Simulation summary

formula & symmetry & case & measured & functional & result \\
\hline
CaCd$_{2}$As$_{2}$ & P-3m1 & - & - & PET-OMAD-S (machine-learned potential) & softest optical mode frequency at q = 0 (negative if unstable) 64.95 cm⁻¹; mean linear thermal expansivity at 300 K 15.34 10⁻⁶/K; linear thermal expansivity normal to the c-axis at 300 K 12.01 10⁻⁶/K; c-axis coefficient of thermal expansion (CTE) at 300 K 22.00 10⁻⁶/K; Grüneisen parameter at 300 K 1.420; isobaric heat capacity at 300 K 122.80 J/(mol K) \\
HoAg2In & Fm-3m & - & - & PBEsol, harmonic & upper bound over lower bound of the lowest phononic bandgap from DFT-PBEsol (taken as 1 without a gap) 1; zero-point vibrational energy calculated with PBEsol 17.9 meV/atom; PBEsol vibrational entropy S$_{vib}$ at 298 K 185.6 J/(mol K) \\
LiV2Se4 & C2/m & double counting: fixed, kelvin: 600 & - & PBEsol+DMFT at 600 K with a fixed double counting & proportion of states on the magnetic ions at the poorer edge of the DMFT band gap, defined as 0 if the gap is absent or set by a broad band 0.0 %; electronic heat capacity coefficient by DMFT 58.1 mJ/(mol K²) \\
C15 Au$_{2}$Bi & - & at 2 GPa & - & GGA-PBEsol & softest optical mode frequency at q = 0 (negative if unstable) 18.20 cm⁻¹; mean linear thermal expansivity at 300 K 15.00 10⁻⁶/K; Grüneisen parameter at 300 K 3.007; isobaric heat capacity at 300 K 77.34 J/(mol K); entropy at 298.15 K 163.38 J/(mol K) \\
LiGa3 & Pm-3m & - & - & GGA-PBEsol & softest optical mode frequency at q = 0 (negative if unstable) 97.19 cm⁻¹; mean linear thermal expansivity at 300 K 29.09 10⁻⁶/K; Grüneisen parameter at 300 K 1.920; isobaric heat capacity at 300 K 99.88 J/(mol K); entropy at 298.15 K 150.04 J/(mol K) \\
strontium metaborate (SrB2O4) & C2 & - & - & PBEsol, harmonic & zero-point vibrational energy calculated with PBEsol 104.3 meV/atom; PBEsol vibrational entropy S$_{vib}$ at 298 K 119.0 J/(mol K) \\
indium monotelluride (InTe) & Fm-3m & - & InTe (I4/mcm): heat capacity 50.68 J/(mol K) (298.15 K, adiabatic calorimetry), standard entropy 105.7 J/(mol K) (298 K) & GGA-PBEsol & mean linear thermal expansivity at 300 K 19.86 10⁻⁶/K; Grüneisen parameter at 300 K 2.044; isobaric heat capacity at 300 K 51.64 J/(mol K); entropy at 298.15 K 99.84 J/(mol K) \\
RaZnPF & P4/nmm & - & - & PBEsol, harmonic & maximum phonon frequency (PBEsol) 325 cm⁻¹; largest imaginary phonon frequency from PBEsol (shown as negative, 0 if none) 0 cm⁻¹; lowest zone-centre optic phonon wavenumber calculated with PBEsol (negative when imaginary) 62 cm⁻¹; harmonic C$_{v}$(298 K) from PBEsol 93.6 J/(mol K); average Zn vibrational frequency (PBEsol) 128 cm⁻¹; single-axis r.m.s. vibration amplitude of zinc at 298 K calculated with the PBEsol functional 0.103 Å \\
Zr$_{3}$Nb$_{2}$Si$_{3}$C & P6$_{3}$/mcm & - & - & PBEsol, harmonic & upper bound over lower bound of the lowest phononic bandgap from DFT-PBEsol (taken as 1 without a gap) 1.21; zero-point vibrational energy calculated with PBEsol 50.6 meV/atom; PBEsol vibrational entropy S$_{vib}$ at 298 K 203.4 J/(mol K) \\
Pt3Au & Pm-3m & - & - & GGA-PBEsol & mean linear thermal expansivity at 300 K 9.144 10⁻⁶/K; Grüneisen parameter at 300 K 2.640; isobaric heat capacity at 300 K 101.96 J/(mol K); entropy at 298.15 K 166.36 J/(mol K) \\
L12 scandium trialuminide (ScAl3) & - & - & linear thermal expansion coefficient 16 10⁻⁶/K (polycrystal, 298 to 1173 K, push-rod dilatometry) & GGA-PBEsol & mean linear thermal expansivity at 300 K 12.47 10⁻⁶/K; Grüneisen parameter at 300 K 1.563; isobaric heat capacity at 300 K 91.16 J/(mol K); entropy at 298.15 K 93.52 J/(mol K) \\
NaCl-type zirconium monoarsenide (ZrAs) & - & - & - & PBEsol, quasi-harmonic to first order, at constant pressure & heat capacity at constant pressure at 300 K by PBEsol 48.6 J/(mol K) \\
NdGaSb$_{2}$ & I-42d & - & - & PBEsol, quasi-harmonic to first order, at constant pressure, with the electrons' part, if any & heat capacity at constant pressure at 300 K by PBEsol 99.2 J/(mol K) \\
LuMoC$_{2}$ & Pnma & - & - & PBEsol, quasi-harmonic to first order, at constant pressure, with the electrons' part, if any & heat capacity at constant pressure at 300 K by PBEsol 77.2 J/(mol K) \\
Rh$_{3}$TlInSe$_{2}$ & R-3m & temperature: 300 & - & PET-OMAD, anharmonic (SCPH), at 300 K (on a structure that the potential relaxed and DFT didn't) & volume at 300 K from SCPH with a machine-learned potential 18.89 Å3/atom; vibrational entropy at 300 K by SCPH in a learned potential 271.6 J/(mol K) \\
PdRh3 & Pm-3m & - & - & PET-OMAD-S (machine-learned potential) & mean linear thermal expansivity at 300 K 8.512 10⁻⁶/K; Grüneisen parameter at 300 K 2.396; isobaric heat capacity at 300 K 96.04 J/(mol K); entropy at 298.15 K 126.84 J/(mol K) \\
antifluorite magnesium germanide (Mg2Ge) & - & - & linear thermal expansion coefficient 15 10⁻⁶/K (300 K), Grüneisen parameter 1.46 (polycrystal, 295 K, macroscopic value from thermal expansion and calorimetry), heat capacity 69.62 J/(mol K) (300 K), standard entropy 86.7 J/(mol K) (298 K) & GGA-PBEsol & softest optical mode frequency at q = 0 (negative if unstable) 217.4 cm⁻¹; mean linear thermal expansivity at 300 K 15.42 10⁻⁶/K; Grüneisen parameter at 300 K 1.377; isobaric heat capacity at 300 K 70.65 J/(mol K); entropy at 298.15 K 88.83 J/(mol K) \\
RbZnIn$_{2}$P$_{3}$ & P4$_{2}$/mmc & element: Rb & - & harmonic phonons (PBEsol, with r2SCAN's Born charges) & upper bound over lower bound of the lowest phononic bandgap from DFT-PBEsol (taken as 1 without a gap) 1.1; zero-point vibrational energy calculated with PBEsol 30.9 meV/atom; PBEsol vibrational entropy S$_{vib}$ at 298 K 270.2 J/(mol K); harmonic C$_{v}$(298 K) from PBEsol 162.4 J/(mol K); average Rb vibrational frequency (PBEsol) 37 cm⁻¹; PBEsol average force constant of rubidium 8 N/m \\
V2O(PO4)2F2 & I4mm & - & - & r2SCAN+U, harmonic & upper limit over lower limit of the lowest-frequency gap in the r2SCAN+U phonon spectrum (set to 1 without a gap) 1.04; zero-point energy (r2SCAN+U) 88.8 meV/atom; S$_{vib}$ (298 K, r2SCAN+U) 255 J/(mol K); harmonic isochoric heat capacity at 298 K from r2SCAN with a Hubbard U correction 248 J/(mol K) \\
mercurous molybdate (Hg2MoO4) & C2/c & - & - & a learned potential, harmonic, on a structure that the potential relaxed and DFT didn't & MLIP ratio of the top to the bottom of the first phonon gap (1 if gapless) 1.05; zero-point vibrational energy (ZPVE) from a machine-learning interatomic potential 55.7 meV/atom; S$_{vib}$ (298 K, MLIP) 223.3 J/(mol K) \\
BeNiF$_{6}$ & R-3 & - & - & r2SCAN, harmonic, at constant volume & C$_{V}$(298 K) from r2SCAN harmonic phonons 153.6 J/(mol K) \\
LaCuSi & P6$_{3}$/mmc & - & - & PBEsol, quasi-harmonic to first order, at constant pressure, with the electrons' part, if any & heat capacity at constant pressure at 300 K by PBEsol 72.6 J/(mol K) \\
orthorhombic molybdenum nickel boride (Mo2NiB2) & - & - & - & PBEsol, quasi-harmonic to first order, at constant pressure, with the electrons' part, if any & heat capacity at constant pressure at 300 K by PBEsol 98.5 J/(mol K) \\
CuAl2 & Cmcm & - & CuAl2 (I4/mcm): linear thermal expansion coefficient 16.1 10⁻⁶/K, heat capacity 73.56 J/(mol K) (290 to 373 K, mean over 17-100 C) & GGA-PBEsol & softest optical mode frequency at q = 0 (negative if unstable) 92.90 cm⁻¹; mean linear thermal expansivity at 300 K 20.19 10⁻⁶/K; Grüneisen parameter at 300 K 2.380; isobaric heat capacity at 300 K 72.57 J/(mol K); entropy at 298.15 K 95.13 J/(mol K) \\